Within r2SCAN, rhombohedral Nb<sub>5</sub>W<sub>2</sub> (space group R-3m) is found to have a volume of 17.3 Å³/atom.
Within r2SCAN, monoclinic BaAs<sub>2</sub>P (space group C2/m) is found to have a volume of 27.4 Å³/atom.
cubic ZrOS (space group P2<sub>1</sub>3) was studied in r2SCAN, where its volume equals 15.6 Å³/atom. As measured, it has a volume of 15.40 Å³/atom (diffraction).
tetragonal Ca<sub>2</sub>FePt<sub>4</sub>Ge<sub>3</sub> (space group P-4m2) was studied in r2SCAN, where its volume equals 18.4 Å³/atom.
Within r2SCAN, orthorhombic CaZn<sub>2</sub>O<sub>3</sub> (space group Amm2) is found to have a volume of 12.5 Å³/atom.
Within r2SCAN, cubic K<sub>2</sub>RuI<sub>6</sub> (space group Fm-3m) is found to have a volume of 39.2 Å³/atom.
rhombohedral Sr<sub>3</sub>Ga(BO<sub>3</sub>)<sub>3</sub> (space group R-3) was studied in r2SCAN, where its volume equals 11.6 Å³/atom.
Within HSE06, rhombohedral AgCuSc<sub>2</sub>Te<sub>4</sub> (space group R3m) is found to have a volume of 27.7 Å³/atom.
tetragonal Ti<sub>2</sub>PdRh<sub>5</sub> (space group I4/mmm) was studied in PBEsol, where its volume equals 13.8 Å³/atom.
Within r2SCAN+U, rhombohedral Ag<sub>6</sub>Mo<sub>2</sub>O<sub>9</sub> (space group R-3m) is found to have a volume of 15.2 Å³/atom.
Within HSE06, wurtzite CdO is found to have a volume of 16.3 Å³/atom. In the lab, CdO (Fm-3m) shows a volume of 12.94 Å³/atom (diffraction).
tetragonal Sc<sub>4</sub>PdAg<sub>3</sub> (space group P4/mmm) was studied in MS-B86bl, where its volume equals 19.6 Å³/atom.
orthorhombic SiSeS (space group Ima2) was studied in r2SCAN+rVV10, where its volume equals 26.4 Å³/atom.
trigonal PdAlPaO<sub>6</sub> (space group P312) was studied in r2SCAN, where its volume equals 11.5 Å³/atom.
rhombohedral BaSb<sub>2</sub>B<sub>2</sub>O<sub>7</sub> (space group R32) was studied in r2SCAN+rVV10, where its volume equals 13.6 Å³/atom.
triclinic AgCuCdSnSeS<sub>3</sub> (space group P1) (+1.5% biaxial strain in the (010) plane) was studied in r2SCAN, where its volume equals 23.8 Å³/atom.